{"formula": "rubidium manganese oxide Rb2MnO4", "sg": "Pnma", "xc": "r2SCAN+U", "density [g/cc]": 3.75, "decomposition energy ΔE_d (compound minus competing phases) [meV/atom]": -27}
{"formula": "Ta-W compound Ta5W", "sg": "C2/m", "xc": "r2SCAN+rVV10", "incompressibility [GPa]": 221}
{"formula": "double perovskite TaHoEu2O6", "xc": "r²SCAN", "main component V_zz of the EFG tensor at Eu [×10²¹ V/m²]": -10.6, "Eu quadrupolar asymmetry parameter η_Q": 0.14, "absolute value of eQV_zz/h at the europium nucleus [MHz]": 232, "highest ν_NQR(Eu) [MHz]": 69.2, "main component V_zz of the EFG tensor at Ta [×10²¹ V/m²]": -4.68, "Ta quadrupolar asymmetry parameter η_Q": 0.79}
{"formula": "C12H19NOZn", "sg": "P-1", "xc": "r2SCAN+rVV10", "slope of E_g versus pressure [meV/GPa]": -47.5, "calculated band-gap deformation potential dE_g/d ln V [eV]": 0.57, "calculated volume deformation potential of the minimum direct band gap [eV]": 0.38, "bulk modulus B [GPa]": 12.0}
{"formula": "VLi2OF4", "sg": "Cc", "xc": "r2SCAN+U", "conduction-band effective mass along c [m_e]": 1.6, "electron effective mass along b [m_e]": 16}
{"formula": "Hf6N2O", "sg": "P-31m", "case": "at a pressure of 7.5 GPa", "xc": "r²SCAN", "cell length a [Å]": 5.506, "c-axis lattice parameter [Å]": 5.049, "density [g/cc]": 13.97, "mean nearest-neighbor separation [Å]": 2.219, "shortest Hf–X distance (X in the first shell) [Å]": 2.215, "first-shell Hf bond distance (max.) [Å]": 2.246}
{"formula": "Zr-Pd-Sn compound ZrPd7Sn2", "sg": "I4/mmm", "xc": "r²SCAN", "free-carrier plasma energy without interband screening [eV]": 3.99, "unscreened plasma energy (minimum over polarisation directions) [eV]": 3.58, "localized surface plasmon resonance quality factor −ε_1/ε_2 at 633 nm": 0.05, "solar absorptance α_s (opaque) [%]": 41, "visible light transmission (VLT) through a 10 nm film [%]": 15, "bandwidth of hyperbolic dispersion [eV]": 0.00}
{"formula": "yttrium scandium gold silicide YScAu2Si2", "sg": "P3m1", "case": "lattice parameters set to YScAu2Ge2 values", "xc": "GGA-PBEsol", "remark": "doubtful: the average over energy may be far from the value at the Fermi level itself, and can even change the other way", "density of states within about 0.2 eV of the Fermi energy [states/eV per atom]": 0.302}
{"formula": "lithium plutonium zirconium selenide Li2PuZr2Se6", "sg": "C2/m", "xc": "r²SCAN", "cell volume per atom [Å³/atom]": 24}
{"formula": "La-Y-Ga-Al compound LaYGa2Al2", "sg": "P-3m1", "xc": "r²SCAN", "free-carrier plasma energy without interband screening [eV]": 4.02, "unscreened plasma energy (minimum over polarisation directions) [eV]": 3.50, "lowest volume plasmon energy E_p [eV]": 13.29, "solar absorptance α_s (opaque) [%]": 50, "visible light transmission (VLT) through a 10 nm film [%]": 29, "bandwidth of hyperbolic dispersion [eV]": 0.00}
{"formula": "Cu4PbSiS4Se2", "sg": "Cm", "case": "-1.2% biaxial strain in the (001) plane", "xc": "GGA-PBEsol", "cell volume per atom [Å³/atom]": 20}
{"formula": "LaAcH6", "sg": "R-3m", "xc": "HSE", "calculated direct gap E_g^dir [eV]": 0.68, "calculated band-gap energy (incl. SOC) [eV]": 0.63, "calculated minimum direct band gap with spin-orbit coupling [eV]": 0.63}
{"formula": "wurtzite ZnO", "case": "complex formed by sulfur replacing oxygen and chlorine replacing oxygen", "xc": "HSE", "remark": "the host may rearrange around S_O(+2)", "association energy for E_F at the VBM (positive if bound) [eV]": -0.21}
{"formula": "barium palladium tin germanide BaPdSn2Ge", "sg": "I4mm", "xc": "r²SCAN", "optical dielectric constant (real part, 633 nm)": 4.4, "Im(ε) at 633 nm": 22}
{"formula": "silver calcium tin chloride Ag2CaSnCl6", "sg": "R3", "xc": "GGA-PBEsol", "remark": "doubtful", "orientationally averaged effective hole mass (harmonic average) [m_e]": 1.389}
{"formula": "yttrium iron telluride Y7Fe2Te2", "sg": "Imm2", "xc": "r²SCAN", "elastic constant C44 [GPa]": 35.0, "elastic constant C55 [GPa]": 38.6, "elastic constant C66 [GPa]": 43.8}
{"formula": "Ta-Nb-Mo-Rh compound TaNbMoRh", "sg": "P4mm", "xc": "r²SCAN", "mean Bader basin volume V_Bader of Ta [Å³]": 14.6, "mean Bader basin volume V_Bader of Nb [Å³]": 14.3, "mean Bader basin volume V_Bader of Mo [Å³]": 17.3, "mean Bader basin volume V_Bader of Rh [Å³]": 19.0}
{"formula": "Mg(H2PO4)2·4H2O", "sg": "P-1", "case": "electrons", "xc": "r2SCAN with spin–orbit coupling", "S (600 K, doping 1e+18 cm⁻³) [μV/K]": -495, "S (600 K, doping 1e+19 cm⁻³) [μV/K]": -299, "S (600 K, doping 1e+20 cm⁻³) [μV/K]": -125}
{"formula": "Ta-Mo compound TaMo4", "sg": "I4/m", "case": "under biaxial strain of +3.6% in the (001) plane", "xc": "EAM (force field)", "lowest Γ-point phonon frequency excluding acoustic modes (imaginary reported as negative) [cm^-1]": 127.0}
{"formula": "C28H26Mn2N4O10", "sg": "P-1", "xc": "r2SCAN+rVV10", "enthalpy of formation [eV atom⁻¹]": -0.4}
{"formula": "titanium chromium antimonide TiCrSb", "sg": "Pnma", "xc": "r2SCAN with spin–orbit coupling", "magneto-crystalline anisotropy energy density K_MCA [MJ/m³]": 0.30, "E_MAE [meV per magnetic atom]": 0.10}
{"formula": "Zn3In2Se6", "sg": "R3", "xc": "r²SCAN", "Kurtz–Perry effective second-harmonic generation coefficient d_KP [pm/V]": 21.8, "max. d_SHG (all polarizations parallel) [pm/V]": 49.7, "nonlinear optical Miller delta δ_M [pm/V]": 0.118}
{"formula": "rubidium potassium actinium fluoride Rb2KAcF8", "sg": "I-4m2", "xc": "HSE", "calculated energy gap for one spin direction [eV]": 9.17}
{"formula": "Sn3SiGe4", "sg": "Cm", "case": "at a pressure of 2 GPa", "xc": "r²SCAN", "remark": "without LO-TO splitting", "highest phonon wavenumber at q = 0 (without LO–TO splitting) [cm^-1]": 356}
{"formula": "BSe", "sg": "R-3m", "xc": "r2SCAN+D3(BJ)", "remark": "doubtful: two programs disagree under rev-vdW-DF2", "phonon thermal conductivity along the c-axis at 300 K [W/(m·K)]": 3.832}
{"formula": "K3Ca2PdO6", "sg": "C2/m", "xc": "r²SCAN", "bulk resistivity times mean free path along the axis where the product is largest [×10⁻¹⁶ Ω m²]": 72.7, "transport spin polarization [%]": -100}
{"formula": "(210) cubic HfSrO3 surface", "case": "outermost layer a half-occupied layer of SrO, subsurface HfO2", "xc": "r²SCAN", "offset of occupied surface levels above the VB edge [eV]": 0.17, "bulk CBM minus lowest unoccupied surface-state energy [eV]": 0.79, "isotropic surface stress f (tensile positive) [N/m]": 2.0}
{"formula": "NiBa3Sb2O9", "sg": "P-3m1", "xc": "r²SCAN", "cell volume per atom [Å³/atom]": 14, "lab value": "NiBa3Sb2O9 (P63mc): volume = 14.15 Å³/atom (diffraction)"}
{"formula": "thallium plutonium tin sulfide Tl2PuSnS4", "sg": "P2/m", "xc": "r2SCAN+rVV10", "absolute local spin moment on Pu including SOC [μB]": 4.06}
{"formula": "SrNi4O8", "sg": "R-3m", "xc": "r2SCAN+U", "energy separation to the next valence band of the same spin [eV]": 0.13}
{"formula": "calcium chromium niobium oxide Ca2CrNbO6", "sg": "P21/c", "xc": "r²SCAN", "remark": "not the ground state", "cell volume per atom [Å³/atom]": 11}
{"formula": "cubic perovskite NbCaO3", "sg": "Pm-3m", "xc": "r²SCAN", "enthalpy of formation [eV atom⁻¹]": -3.0}